Computed values

## Ti2V6C4AsP3 (No. 8)
HSE06 hybrid DFT results
calculated band gap: 0.00 eV

## Cs2NaNdBr6 (Fm-3m)
HSE06 hybrid DFT results
remark: 4f levels left out
calculated band gap: 5.30 eV

## BaCuRuO5 (P42/mmc)
HSE06 hybrid DFT results
calculated band gap: 2.26 eV

## Ac2ScInO6 (No. 14)
HSE06 hybrid DFT results
calculated band gap: 5.47 eV

## Li2SrGeTe4 (No. 121)
HSE06 hybrid DFT results
calculated band gap: 0.74 eV

## cubic K2OsBr6, [111] axis strained uniaxially by +1%
DFT (PBEsol) results
calculated band gap: 0.00 eV

## CsSbTeO6 (No. 74)
HSE06 hybrid DFT results
calculated band gap: 2.75 eV

## Sr2GdCu2NbO8 (I4/mcm)
HSE06 hybrid DFT results
calculated band gap: 2.59 eV

## Sc8As3PSb4 (No. 139)
HSE06 hybrid DFT results
calculated band gap: 0.00 eV

## Li2MgPdF6 (P1)
r2SCAN meta-GGA results
calculated band gap: 1.69 eV

## K3Sr(PO4)2 (No. 12)
HSE06 hybrid DFT results
calculated band gap: 1.93 eV

## Ag2CdI4 (No. 121), +2.4% isotropic strain within the (100) plane
WC results
calculated band gap: 1.64 eV

## BaSrMnTe3 (No. 63)
HSE06 hybrid DFT results
calculated band gap: 2.13 eV

## ZnGaAsS (No. 160)
HSE06 hybrid DFT results
calculated band gap: 1.94 eV

## CI4 (No. 121), +1.6% uniaxial deformation along [110], cell otherwise fixed
HSE06+D3 results
calculated band gap: 2.18 eV

## NaNbO3 (R3c)
r2SCAN meta-GGA results
calculated band gap: 3.33 eV
experimental value: NaNbO3 (orthorhombic perovskite, Pbcm): band gap 3.45 eV

## AsF5 (No. 194)
HSE06 hybrid DFT results
calculated band gap: 7.60 eV

## Y2CoPtO6 (No. 14)
HSE06 hybrid DFT results
calculated band gap: 3.44 eV

## Pd6Al (No. 148)
r2SCAN meta-GGA results
calculated band gap: 0.00 eV

## Ta2VWN4 (No. 156)
r²SCAN+rVV10 results
calculated band gap: 0.00 eV

## 3R-WS2
HSE06 hybrid DFT results
calculated band gap: 1.60 eV
experimental value: optical gap 2.07 eV (3R)

## KAu5 (No. 191)
r2SCAN meta-GGA results
calculated band gap: 0.00 eV

## Rb2AgCaCl5 (Cmc21)
r²SCAN+rVV10 results
calculated band gap: 3.58 eV

## NbTa2 (No. 227)
vdW-DF3-opt2 results
calculated band gap: 0.00 eV

## Cu2RhTe4 (No. 74)
HSE06 hybrid DFT results
calculated band gap: 0.00 eV

## Mg6PtGa2 (No. 189)
HSE06 hybrid DFT results
calculated band gap: 0.00 eV

## AgCd2GaS4 (No. 31), at the r²SCAN equilibrium geometry
HISS results
calculated band gap: 2.72 eV
experimental value: band gap 2.28 eV (single crystal, 297 K, optical absorption edge)

## CuCd2AlTe4 (I-42m)
r²SCAN+rVV10 results
calculated band gap: 1.33 eV

## RbSrScF6 (No. 74)
r2SCAN meta-GGA results
calculated band gap: 6.78 eV

## Pd5Sn (C2/m), +1.5% biaxial strain in the (010) plane
HSE12s results
calculated band gap: 0.00 eV

## BiMnFeAmO6 (No. 4)
HSE06 hybrid DFT results
calculated band gap: 1.20 eV

## NiCo2Si2 (No. 51)
DFT (PBEsol) results
calculated band gap: 0.00 eV